- H1 Li3 S1 in Pm-3m: r²SCAN+D4 formation energy from the elements -1.05 eV/atom
- orthorhombic TiNiSi in Pnma: PBE formation energy from the elements -0.85 eV/atom
- Cd1 La2 Rh3 in P-3m1: PBE formation energy from the elements -0.52 eV/atom
- Ba2 Mg17 in R-3m: r2SCAN formation energy from the elements -0.07 eV/atom
- Fe2 O3 in Cm: r2SCAN formation energy from the elements -1.61 eV/atom [lab value: Fe2 O3 (α, R-3c): formation enthalpy = -824.2 kJ/mol (298 K)]
- TaMo2 in I4/mmm: PBE formation energy from the elements -0.17 eV/atom
- F1 Fe1 O1 in Pmn21: r²SCAN+rVV10 formation energy from the elements -2.14 eV/atom
- Ba1 Ca1 H6 Li2 in P4/mmm: r2SCAN formation energy from the elements -0.58 eV/atom
- Pb1 Sb1 Th2 in R-3m: r²SCAN+rVV10 formation energy from the elements -0.78 eV/atom
- P2 Rb2 S6 in Immm: HSE06 formation energy from the elements -0.76 eV/atom
- Al1 Pt1 in I4/m: r2SCAN formation energy from the elements -0.80 eV/atom [lab value: Al1 Pt1 (P213): formation enthalpy = -199.9 kJ/mol (quoted from the de Boer and Pretorius compilations)]
- Ag3 Ge1 Te4 in I-42m: r2SCAN formation energy from the elements -0.08 eV/atom
- Cs1 Hg2 in Imma: r2SCAN formation energy from the elements -0.29 eV/atom
- Cs2 I6 Zr1 in Fm-3m: r2SCAN formation energy from the elements -1.48 eV/atom
- As2 Li2 Th1 in P-3m1: HSE06 formation energy from the elements -1.18 eV/atom
- Cr1 O5 Os1 Sr2 in I4mm: r2SCAN formation energy from the elements -2.18 eV/atom
- O5 Ra2 Tl2 in Cc: PBE formation energy from the elements -1.49 eV/atom
- Hf2 Si1 in I4/mcm: SevenNet-l3i5 (machine-learned potential) formation energy from the elements -0.74 eV/atom [lab value: formation enthalpy = -188.3 kJ/mol]
- Fr2 O9 Si3 Ti1 in P63/m: r²SCANh formation energy from the elements -2.96 eV/atom
- CuMgAlAs2 in Pmmm: PBE formation energy from the elements 0.02 eV/atom
- Cr3 H8 Ta1 in Pm-3m: r2SCAN formation energy from the elements -0.04 eV/atom
- H3 I1 K4 in Pm-3m: PBEsol formation energy from the elements -0.43 eV/atom
- Be3Sb2O6 in I-43m: r2SCAN formation energy from the elements -2.17 eV/atom
- B1 Cs1 N2 Rb2 in P63/mmc: r²SCAN+rVV10 formation energy from the elements -0.55 eV/atom
- Cd1 P8 Te1 in Pc: r²SCAN+rVV10 formation energy from the elements -0.07 eV/atom
- Al4 Ca1 Cs1 Ge4 in P4/mmm: PBE formation energy from the elements -0.24 eV/atom
- Hg1 O4 Te1 in P2/c: r²SCAN+rVV10 formation energy from the elements -0.88 eV/atom
- TaW3C in P4/nmm, no spin: r2SCAN formation energy from the elements -0.28 eV/atom
- TaV2C2P in P63/mmc, no spin: r2SCAN formation energy from the elements -0.72 eV/atom
- half-Heusler LiMgSb: PBEsol formation energy from the elements -0.57 eV/atom
- Hf1 O4 Th1 in P-4m2: HSE06 formation energy from the elements -3.68 eV/atom
- Bi1 Cs1 F6 in R-3: PBEsol formation energy from the elements -2.25 eV/atom